Simulation summary

Q: What does r²SCAN+D4 give for LiICl4 (space group P4/n) (remark: without LO-TO splitting)?
A: The top zone-centre optical mode is 366 cm^-1.

Experiment gives MgS (Fm-3m) a highest zone-centre phonon of 240 cm⁻¹ (infrared spectroscopy).
Task: estimate the PBE result for rock-salt MgS (remark: without LO-TO splitting).
Answer: top zone-centre optical mode 226 cm^-1

As measured, unstrained SiO2 (P42/mnm) has a highest zone-centre phonon of 966.2 cm⁻¹ (Raman).
Task: estimate the PBEsol result for stishovite (SiO2) (space group P42/mnm) (-3.6% uniaxial deformation along [110]) (remark: without LO-TO splitting).
Answer: top zone-centre optical mode 981 cm^-1

Q: What does HSE06 give for BiTiSbO6 (space group P-31c) (remark: without LO-TO splitting)?
A: The top zone-centre optical mode is 712 cm^-1.

Task: estimate the r²SCAN+rVV10 result for SrI2 (space group Fm-3m) (remark: without LO-TO splitting).
Answer: top zone-centre optical mode 90 cm^-1

Task: estimate the PET-OMAD-S (machine-learned potential) result for C15 LaNi2 (space group Fd-3m) (remark: without LO-TO splitting).
Answer: top zone-centre optical mode 231 cm^-1

Q: What does PBEsol give for InAl2P2As (space group I-4m2) (under biaxial strain of -3% in the (001) plane) (remark: without LO-TO splitting)?
A: The top zone-centre optical mode is 442 cm^-1.

Task: estimate the r²SCAN result for rock-salt ScAs (under biaxial strain of -2.4% in the (001) plane) (remark: without LO-TO splitting).
Answer: top zone-centre optical mode 272 cm^-1

Q: What does PET-OMat-S (machine-learned potential) give for Zr2Si4CGe5 (space group P3m1) (remark: without LO-TO splitting)?
A: The top zone-centre optical mode is 681 cm^-1.

Task: estimate the PBEsol result for CGe4Si7 (space group Cm) (remark: without LO-TO splitting).
Answer: top zone-centre optical mode 622 cm^-1

Q: What does MACE-MPA-0 (machine-learned potential) give for TiAlCu2 (space group P4mm) (remark: without LO-TO splitting)?
A: The top zone-centre optical mode is 293 cm^-1.

When Sn (β-Sn, I41/amd) is measured, the highest zone-centre phonon is 126.6 cm⁻¹ (Γ5 mode, zero-pressure value of fit to pressure data, Raman spectroscopy).
Task: estimate the GFN1-xTB (tight binding) result for beta-Sn (under biaxial strain of +0.8% in the (001) plane) (remark: without LO-TO splitting).
Answer: top zone-centre optical mode 200 cm^-1

Task: estimate the PET-MAD-S 1.6 (machine-learned potential) result for CuZnSn (space group Fmmm) (remark: without LO-TO splitting).
Answer: top zone-centre optical mode 227 cm^-1

Task: estimate the r²SCAN result for Na2Nb2(P2O7)3 (space group P63/m) (remark: without LO-TO splitting).
Answer: top zone-centre optical mode 1331 cm^-1

Q: What does PBEsol give for ordered Cd0.5Mg0.5Se (space group P3m1) (remark: without LO-TO splitting)?
A: The top zone-centre optical mode is 270 cm^-1.

Q: What does PBE give for cubic perovskite CsCaF3 (remark: without LO-TO splitting)?
A: The top zone-centre optical mode is 328 cm^-1.

When unstrained AlAs (zinc blende, F-43m) is measured, the highest zone-centre phonon is 363 cm⁻¹ (Raman).
Q: What does GFN1-xTB (tight binding) give for zinc-blende AlAs (+3% uniaxial deformation along [001]) (remark: without LO-TO splitting)?
A: The top zone-centre optical mode is 334 cm^-1.

Experiment gives CeO2 (cubic fluorite, Fm-3m) at ambient pressure a highest zone-centre phonon of 464 cm⁻¹ (ceramic, 300 K, Raman scattering).
Task: estimate the PBEsol result for ceria (CeO2) (at 6 GPa) (remark: without LO-TO splitting).
Answer: top zone-centre optical mode 455 cm^-1

Task: estimate the PBEsol result for ScInN2 (space group I-42d) (remark: without LO-TO splitting).
Answer: top zone-centre optical mode 608 cm^-1

Q: What does r²SCAN give for TaTiGe2Si2 (space group F222) (remark: without LO-TO splitting)?
A: The top zone-centre optical mode is 365 cm^-1.

Task: estimate the r²SCAN+rVV10 result for NaSrP (space group P-62m) (remark: without LO-TO splitting).
Answer: top zone-centre optical mode 252 cm^-1

Experiment gives BP (F-43m) a highest zone-centre phonon of 794 cm⁻¹ (zinc blende, 300 K, Raman scattering).
Q: What does PBEsol give for zinc-blende BP (remark: without LO-TO splitting)?
A: The top zone-centre optical mode is 812 cm^-1.

Task: estimate the PBE result for ZrCrN2 (space group P4/mmm) (remark: without LO-TO splitting).
Answer: top zone-centre optical mode 541 cm^-1

When LiZnP (F-43m) is measured, the highest zone-centre phonon is 363 cm⁻¹ (Raman scattering).
Q: What does r²SCAN+rVV10 give for Nowotny–Juza LiZnP (remark: without LO-TO splitting)?
A: The top zone-centre optical mode is 384 cm^-1.

Task: estimate the PET-OMat-S (machine-learned potential) result for NaCl-type YS (-1% uniaxial deformation along [110]) (remark: without LO-TO splitting).
Answer: top zone-centre optical mode 283 cm^-1

In the lab, Cs2NaYCl6 (Fm-3m) shows a highest zone-centre phonon of 285 cm⁻¹ (Raman spectroscopy).
Task: estimate the r²SCAN+rVV10 result for double perovskite Cs2NaYCl6 (remark: without LO-TO splitting).
Answer: top zone-centre optical mode 295 cm^-1

Task: estimate the r²SCAN result for InAlO3 (space group R3m) (remark: without LO-TO splitting).
Answer: top zone-centre optical mode 668 cm^-1

Experiment gives NaF (Fm-3m) at ambient pressure a highest zone-centre phonon of 250.5 cm⁻¹.
Task: estimate the PBEsol result for rock-salt NaF (space group Fm-3m) (at 4.5 GPa) (remark: without LO-TO splitting).
Answer: top zone-centre optical mode 294 cm^-1

Task: estimate the r²SCAN result for CaSiF6 (space group Fm-3m) (remark: without LO-TO splitting).
Answer: top zone-centre optical mode 717 cm^-1

Measurements on ScVO4 (I41/amd) find a highest zone-centre phonon of 914.2 cm⁻¹ (powder, Raman).
Q: What does PBEsol give for zircon-type ScVO4 (space group I41/amd) (remark: without LO-TO splitting)?
A: The top zone-centre optical mode is 923 cm^-1.

Q: What does r²SCAN+D4 give for Ta2O3BrCl3 (space group Cm) (remark: without LO-TO splitting)?
A: The top zone-centre optical mode is 826 cm^-1.

Task: estimate the PW91 result for Li5Zr2 (space group R-3m) (remark: without LO-TO splitting).
Answer: top zone-centre optical mode 414 cm^-1